Calculated properties

Within r²SCAN, La2MgGa4Al3 (space group P-4m2) is found to have an optical absorption per unit volume of a small spherical particle in water between 400 and 700 nm of 11 μm²/μm³ and an optical absorption per unit volume of a small spherical particle in water between 700 and 1350 nm of 4.5 μm²/μm³.

CdI2O2Sr2 (space group No. 12) (using the Sr2ZnO2I2 cell parameters) was studied in PBEsol, where its Hill shear modulus equals 18.36 GPa, its E_VRH equals 48.41 GPa, its Poisson's ratio from the Hill-averaged bulk and shear moduli equals 0.318, its polycrystalline P-wave velocity equals 3.487 km/s and its v_t (polycrystal) equals 1.801 km/s.

GaGe3La2Pt4 (space group No. 115) was studied in r²SCAN, where its density of electronic states at ε_F equals 0.50 per eV per atom.

Within Boltzmann equation in r²SCAN, AlCu2GaS2Te2 (space group No. 5) is found to have a fractional contribution of intermode tunnelling to κ_ph at T = 300 K from the phonon Boltzmann equation in r2SCAN of 1.99 %, a highest-to-lowest directional ratio of lattice thermal conductivity κ_l at 300 K obtained by solving the BTE with r2SCAN force constants of 1.09, a smallest eigenvalue of the κ_L tensor at 300 K (r2SCAN-BTE) of 4.90 W m-1 K-1, a mean relative phonon linewidth at 300 K (BTE, r2SCAN) of 3.53 % and a directionally averaged lattice thermal conductivity κ_L at 300 K from the r2SCAN phonon BTE of 5.07 W m-1 K-1.

Within CAM-B3LYP, In2Te3 (space group Imm2) (on the r2SCAN+rVV10 structure) is found to have a computed band gap of 3.3 eV. Experimentally, In2Te3 (α, F-43m) has a band gap of 1.1 eV (298 K).

Within PBEsol, AsIn3O4 (space group No. 173) (remark: without LO-TO splitting) is found to have a top zone-centre optical mode of 772 cm-1.

Ag2Br6SnSr (space group No. 148) was studied in r²SCAN+rVV10, where its formation energy per atom equals -1.1 eV atom⁻¹.

HfZrCuNiSn4 (space group Pmm2) was studied in MACE-MPA-0 (machine-learned potential), where its formation energy per atom equals -0.3 eV atom⁻¹.

CaMgSn (space group No. 129) (for T = 300 K) was studied in r²SCAN, where its 50% quantile of the κ_L-weighted phonon frequency distribution for a 100 nm grain size equals 70 cm-1 and its 90% quantile of the κ_L-weighted phonon frequency distribution for a 100 nm grain size equals 184 cm-1.

BeHg2Te3 (space group No. 36) was studied in HSE06+D3, where its formation energy per atom equals -0.3 eV atom⁻¹.

Within r²SCAN, IrLi2Si3 (space group No. 194) is found to have an a-axis resistivity at 300 K of 42 uOhm cm and an electrical resistivity along the c axis at 300 K of 22 uOhm cm.

Li2O2 (lithium peroxide) (space group No. 62) was studied in r²SCAN, where its electric field gradient (EFG) V_zz at oxygen nuclei equals 30.7 ×10²¹ V/m², its EFG asymmetry parameter η at the O site equals 0.00, its magnitude of the O quadrupole coupling constant equals 19.0 MHz and its highest-frequency O NQR line equals 5.71 MHz.

AgAu8Pd2 (space group No. 12) was studied in r²SCAN, where its shear modulus G equals 30.0 GPa, its Young modulus equals 84.6 GPa, its ν equals 0.41, its D_calc equals 16.9 g/cm3, its bulk modulus of elasticity equals 154 GPa and its universal anisotropy factor A_U equals 0.89.

Within rVV10, BrCl3Se4V4 (space group No. 8) is found to have a computed band gap of 0.4 eV.

C10H6BrNO2 (space group No. 2) was studied in r²SCAN+rVV10, where its slope of E_g versus pressure equals -130 meV/GPa, its computed dE_g/d ln V equals 1.50 eV, its computed slope of the minimum direct gap vs. ln(V/V_0) equals 1.33 eV and its bulk modulus of elasticity equals 11.6 GPa.

Within r²SCAN + spin-orbit coupling, valence-band holes in Ag2Ga2STe3 (space group No. 5) (remark: The undoped crystal's own electrons and holes change the coefficient by 10 μV/K or more up to 10¹⁸ per cm³ at 900 K, and the second set's often at heavier doping and lower temperature too. Those values hang on the gap, and on giving electrons and holes the same relaxation time. r2SCAN usually makes a gap too narrow. HSE06 gives these bands a gap of 1.32 eV) is found to have a thermoelectric power at 900 K and a carrier density of 1e+18 cm⁻³ of 575 μV K⁻¹, a thermoelectric power at 900 K and a carrier density of 1e+19 cm⁻³ of 449 μV K⁻¹, a thermoelectric power at 900 K and a carrier density of 1e+20 cm⁻³ of 266 μV K⁻¹ and a thermoelectric power at 900 K and a carrier density of 1e+21 cm⁻³ of 121 μV K⁻¹.

Within HSE06, Cs2RuCl2F4 (space group Fmmm) is found to have a computed band gap of 2.2 eV.

GeS monolayer on a Ru(10-10) electrode was studied in r²SCAN+rVV10 (remark: the sheet didn't stay whole), where its unrelaxed separation energy per unit area equals 4.110 J/m², its interlayer spacing at the contact equals 1.502 Å, its WF of the contact equals 4.859 eV and its vacuum level shift on adding the 2D layer equals -0.964 eV.

Ag2W2O7 (space group P-1) was studied in r²SCAN+rVV10, where its total magnetic moment per atom equals 0.0 μB per atom.

Within SevenNet-0 (machine-learned potential), CrB (chromium monoboride) (space group No. 62) is found to have a V/N of 8 Å³/atom. Experimentally, CrB (Cmcm) has a volume of 8.55 Å³/atom (diffraction).

C11H14ClNO3S (space group No. 2) was studied in r²SCAN+rVV10, where its electric field gradient (EFG) V_zz at nitrogen nuclei equals -8.64 ×10²¹ V/m², its EFG asymmetry parameter η at the N site equals 0.44, its magnitude of the N quadrupole coupling constant equals 4.27 MHz, its highest-frequency N NQR line equals 3.68 MHz, its electric field gradient (EFG) V_zz at sulfur nuclei equals 5.45 ×10²¹ V/m² and its EFG asymmetry parameter η at the S site equals 0.14.

BaLa2S4 (space group Cmcm) was studied in r²SCAN+rVV10, where its slope of E_g versus pressure equals -42.9 meV/GPa, its computed dE_g/d ln V equals 2.50 eV, its computed slope of the minimum direct gap vs. ln(V/V_0) equals 2.58 eV and its bulk modulus of elasticity equals 58.2 GPa.

Within r²SCAN+rVV10 shifted to the HSE06 gap, Cs2KGaAs2 (space group Ibam) is found to have a n_∞ of 2.63, an electronic part of the relative permittivity (ε_el) of 6.91, a 589 nm refractive index of 3.20, a birefringence Δn at long wavelengths of 0.156, a birefringence Δn at 589 nm of 0.272 and a direct absorption onset at α = 1 μm⁻¹ of 1.73 eV.

Pt(111) on ZrO2(001) (tetragonal zirconia structure) was studied in r²SCAN+rVV10 (remark: this method failed a lab check: a work of adhesion's change between two substrates), where its W_sep equals 1.11 J/m², its work of adhesion (capped at twice the metal surface energy) equals 1.11 J/m² and its wetting angle equals 118 degrees.

Within r²SCAN, Sc2BiAs (space group P63/mmc) is found to have a product of resistivity and electron mean free path along the least favourable axis of 57.4 ×10⁻¹⁶ Ω m².

YInTe2 (space group P63/mmc) was studied in r²SCAN+rVV10, where its formation energy per atom equals -1.1 eV atom⁻¹.

Within r²SCAN, CaHfMg14 (space group No. 187) is found to have a per-atom electron population of the occupied Hf(5d) states of 4.0 and a barycentre of the filled part of the Hf 5d band referenced to the Fermi energy of -1.15 eV.

γ′-AlCu3 was studied in r²SCAN, where its D_calc equals 7.50 g/cm3, its energy relative to the most stable decomposition products equals -2 meV/atom, its cohesion energy equals 4.02 eV atom⁻¹ and its electronic density of states at the Fermi level N(E_F) equals 0.32 per eV per atom.

Zr2Nb2Rh (space group I4/mmm) was studied in r²SCAN, where its energy below which phonons contribute half of the electrical resistivity at 77 K equals 16 meV.

Within r²SCAN+rVV10, AgBr6Cs2La (space group No. 225) is found to have a mean Bader charge on cesium atoms of 0.88 e, a mean Bader charge on silver atoms of 0.56 e, a mean Bader charge on lanthanum atoms of 1.97 e and a mean Bader charge on bromine atoms of -0.71 e.

PuBr3-type DyCl3(001) grown on hexagonal MoTe2(0001) was studied in r²SCAN+rVV10, where its W_sep equals 0.180 J/m², its smallest cross-interface atomic separation equals 3.57 Å and its interfacial dipole equals -0.0975 eV.

Sr(NO3)2 (strontium nitrate) (space group No. 205) was studied in r²SCAN+D4, where its bulk modulus K equals 39 GPa. Experimentally, it has a bulk modulus of 33.7 GPa (at 293 K).